First-principles data

Task: estimate the r2SCAN, harmonic result for Ca₂Al₂(B₂O₅)(BO₃)₂ (No. 2).
Answer: ratio of upper to lower edge energy of the lowest-energy phonon gap with the r2SCAN meta-GGA (taken as 1 if gapless) 1.01, DFT-r2SCAN zero point energy 104.3 meV per atom and r2SCAN vibrational entropy at 298 K 251 J/(mol K)

As measured, RuTe2 (Pa-3) has a standard entropy of 94.95 J/(mol K) (powder, 298.15 K, adiabatic calorimetry).
Task: estimate the r2SCAN+rVV10, harmonic result for marcasite-type RuTe2 (Pnnm).
Answer: ratio of upper to lower edge energy of the lowest-energy phonon gap with the r2SCAN meta-GGA (taken as 1 if gapless) 1, DFT-r2SCAN zero point energy 31.2 meV per atom and r2SCAN vibrational entropy at 298 K 97.2 J/(mol K)

Q: What does r2SCAN+D4, harmonic give for ordered LiI₀.₄Br₀.₆ (No. 139)?
A: The ratio of upper to lower edge energy of the lowest-energy phonon gap with the r2SCAN meta-GGA (taken as 1 if gapless) is 1, the DFT-r2SCAN zero point energy is 25.5 meV per atom and the r2SCAN vibrational entropy at 298 K is 81.4 J/(mol K).

Task: estimate the r2SCAN+rVV10, harmonic result for NaSn₂(AsO₄)₃ (No. 148) (element: Sn).
Answer: ratio of upper to lower edge energy of the lowest-energy phonon gap with the r2SCAN meta-GGA (taken as 1 if gapless) 1.09, DFT-r2SCAN zero point energy 74.1 meV per atom, r2SCAN vibrational entropy at 298 K 374 J/(mol K), average vibrational frequency of Sn (r2SCAN) 213 cm-1, r²SCAN average force constant of tin 454 N/m and 1D u_rms(Sn) at 0 K (r2SCAN) 0.0325 Å

Q: What does r2SCAN, harmonic give for LaPtSb (No. 216) (element: Pt)?
A: The ratio of upper to lower edge energy of the lowest-energy phonon gap with the r2SCAN meta-GGA (taken as 1 if gapless) is 1.08, the DFT-r2SCAN zero point energy is 18.5 meV per atom, the r2SCAN vibrational entropy at 298 K is 139.8 J/(mol K), the average vibrational frequency of Pt (r2SCAN) is 59 cm-1, the r²SCAN average force constant of platinum is 48 N/m and the 1D u_rms(Pt) at 0 K (r2SCAN) is 0.0419 Å.

Task: estimate the r2SCAN+rVV10, harmonic result for Pb₇PtI₁₆ (No. 2) (element: Pt).
Answer: ratio of upper to lower edge energy of the lowest-energy phonon gap with the r2SCAN meta-GGA (taken as 1 if gapless) 1.13, DFT-r2SCAN zero point energy 13.0 meV per atom, r2SCAN vibrational entropy at 298 K 1349 J/(mol K), average vibrational frequency of Pt (r2SCAN) 100 cm-1, r²SCAN average force constant of platinum 158 N/m and 1D u_rms(Pt) at 0 K (r2SCAN) 0.0402 Å

Q: What does r2SCAN, harmonic give for YPdAs (No. 189)?
A: The ratio of upper to lower edge energy of the lowest-energy phonon gap with the r2SCAN meta-GGA (taken as 1 if gapless) is 1, the DFT-r2SCAN zero point energy is 24.9 meV per atom and the r2SCAN vibrational entropy at 298 K is 115.5 J/(mol K).

Q: What does r2SCAN, harmonic give for KCuSe (P63/mmc) (element: Cu)?
A: The ratio of upper to lower edge energy of the lowest-energy phonon gap with the r2SCAN meta-GGA (taken as 1 if gapless) is 1, the DFT-r2SCAN zero point energy is 23.5 meV per atom, the r2SCAN vibrational entropy at 298 K is 119.1 J/(mol K), the average vibrational frequency of Cu (r2SCAN) is 126 cm-1, the r²SCAN average force constant of copper is 68 N/m and the 1D u_rms(Cu) at 0 K (r2SCAN) is 0.0503 Å.

Q: What does r2SCAN+rVV10, harmonic give for Li₂ThSb₂ (No. 164)?
A: The ratio of upper to lower edge energy of the lowest-energy phonon gap with the r2SCAN meta-GGA (taken as 1 if gapless) is 1.78, the DFT-r2SCAN zero point energy is 33.1 meV per atom and the r2SCAN vibrational entropy at 298 K is 172.0 J/(mol K).

Task: estimate the r2SCAN+D4, harmonic result for LaBiO2Te (I4mm).
Answer: ratio of upper to lower edge energy of the lowest-energy phonon gap with the r2SCAN meta-GGA (taken as 1 if gapless) 1.31, DFT-r2SCAN zero point energy 37.4 meV per atom and r2SCAN vibrational entropy at 298 K 168.0 J/(mol K)

Task: estimate the r2SCAN, harmonic result for TmRhO3 (Pnma).
Answer: ratio of upper to lower edge energy of the lowest-energy phonon gap with the r2SCAN meta-GGA (taken as 1 if gapless) 1, DFT-r2SCAN zero point energy 65.2 meV per atom and r2SCAN vibrational entropy at 298 K 102.0 J/(mol K)

Task: estimate the r2SCAN+rVV10, harmonic result for FrBaP (P4/nmm) (element: Ba).
Answer: ratio of upper to lower edge energy of the lowest-energy phonon gap with the r2SCAN meta-GGA (taken as 1 if gapless) 1.5, DFT-r2SCAN zero point energy 17.5 meV per atom, r2SCAN vibrational entropy at 298 K 157.5 J/(mol K), constant-volume heat capacity at 298 K (r2SCAN, harmonic approximation) 72.9 J/(mol K) and average vibrational frequency of Ba (r2SCAN) 79 cm-1

Task: estimate the r2SCAN+rVV10, harmonic result for PI₃ (No. 198).
Answer: ratio of upper to lower edge energy of the lowest-energy phonon gap with the r2SCAN meta-GGA (taken as 1 if gapless) 1.42, DFT-r2SCAN zero point energy 21.7 meV per atom and r2SCAN vibrational entropy at 298 K 204.8 J/(mol K)

Task: estimate the r2SCAN+rVV10, harmonic result for PbGeF₈ (No. 12).
Answer: ratio of upper to lower edge energy of the lowest-energy phonon gap with the r2SCAN meta-GGA (taken as 1 if gapless) 1.15, DFT-r2SCAN zero point energy 55.3 meV per atom and r2SCAN vibrational entropy at 298 K 255 J/(mol K)

Q: What does r2SCAN, harmonic give for ScNb₂AlC₂ (No. 194)?
A: The ratio of upper to lower edge energy of the lowest-energy phonon gap with the r2SCAN meta-GGA (taken as 1 if gapless) is 1.45, the DFT-r2SCAN zero point energy is 64.8 meV per atom and the r2SCAN vibrational entropy at 298 K is 111.0 J/(mol K).

Task: estimate the r2SCAN, harmonic result for LaIrGe (No. 109) (element: Ge).
Answer: ratio of upper to lower edge energy of the lowest-energy phonon gap with the r2SCAN meta-GGA (taken as 1 if gapless) 1.4, DFT-r2SCAN zero point energy 22.6 meV per atom, r2SCAN vibrational entropy at 298 K 126.6 J/(mol K), average vibrational frequency of Ge (r2SCAN) 179 cm-1, r²SCAN average force constant of germanium 155 N/m and 1D u_rms(Ge) at 0 K (r2SCAN) 0.0406 Å

Task: estimate the r2SCAN, harmonic result for Ti2IrCuSn2 (I-42d) (element: Sn).
Answer: ratio of upper to lower edge energy of the lowest-energy phonon gap with the r2SCAN meta-GGA (taken as 1 if gapless) 1.04, DFT-r2SCAN zero point energy 32.9 meV per atom, r2SCAN vibrational entropy at 298 K 189.6 J/(mol K), average vibrational frequency of Sn (r2SCAN) 148 cm-1, r²SCAN average force constant of tin 171 N/m and 1D u_rms(Sn) at 0 K (r2SCAN) 0.0334 Å

Task: estimate the r2SCAN, harmonic result for NbAu₂ (No. 191) (element: Au).
Answer: ratio of upper to lower edge energy of the lowest-energy phonon gap with the r2SCAN meta-GGA (taken as 1 if gapless) 1, DFT-r2SCAN zero point energy 23.6 meV per atom, r2SCAN vibrational entropy at 298 K 118.8 J/(mol K), average vibrational frequency of Au (r2SCAN) 119 cm-1 and r²SCAN average force constant of gold 189 N/m

Task: estimate the harmonic phonons (r2SCAN, with PBEsol+U's Born charges) result for Li₃FeMoO₅ (No. 1).
Answer: ratio of upper to lower edge energy of the lowest-energy phonon gap with the r2SCAN meta-GGA (taken as 1 if gapless) 1, highest frequency in the r²SCAN phonon dispersion 746 cm-1, lowest zone-centre optical mode frequency calculated with r2SCAN (negative if imaginary) 101 cm-1 and constant-volume heat capacity at 298 K (r2SCAN, harmonic approximation) 187 J/(mol K)

Experiment gives VSi2 (P6222) a heat capacity of 63.45 J/(mol K) (298.15 K). Experiment gives VSi2 (hexagonal, P6222) a standard entropy of 59 J/(mol K) (298 K).
Q: What does r2SCAN, harmonic give for VSi₂ (No. 139)?
A: The ratio of upper to lower edge energy of the lowest-energy phonon gap with the r2SCAN meta-GGA (taken as 1 if gapless) is 1, the DFT-r2SCAN zero point energy is 55.6 meV per atom, the r2SCAN vibrational entropy at 298 K is 56.4 J/(mol K) and the constant-volume heat capacity at 298 K (r2SCAN, harmonic approximation) is 62.7 J/(mol K).

Q: What does r2SCAN, harmonic give for Ca₂ScAsO₆ (No. 148)?
A: The ratio of upper to lower edge energy of the lowest-energy phonon gap with the r2SCAN meta-GGA (taken as 1 if gapless) is 1.03, the DFT-r2SCAN zero point energy is 67.6 meV per atom and the r2SCAN vibrational entropy at 298 K is 187 J/(mol K).

Q: What does r2SCAN, harmonic give for LiSi₈ (No. 187)?
A: The ratio of upper to lower edge energy of the lowest-energy phonon gap with the r2SCAN meta-GGA (taken as 1 if gapless) is 1, the DFT-r2SCAN zero point energy is 56.7 meV per atom and the r2SCAN vibrational entropy at 298 K is 189.0 J/(mol K).

Experimentally, KBH4 (F-43m) has a standard entropy of 106.6 J/(mol K) (cubic, 298 K).
Q: What does r2SCAN, harmonic give for KBH₄ (No. 216)?
A: The ratio of upper to lower edge energy of the lowest-energy phonon gap with the r2SCAN meta-GGA (taken as 1 if gapless) is 1.44, the DFT-r2SCAN zero point energy is 177.8 meV per atom and the r2SCAN vibrational entropy at 298 K is 95.4 J/(mol K).

Task: estimate the r2SCAN, harmonic result for antifluorite Rh₂As.
Answer: ratio of upper to lower edge energy of the lowest-energy phonon gap with the r2SCAN meta-GGA (taken as 1 if gapless) 1.08, DFT-r2SCAN zero point energy 34.0 meV per atom and r2SCAN vibrational entropy at 298 K 91.8 J/(mol K)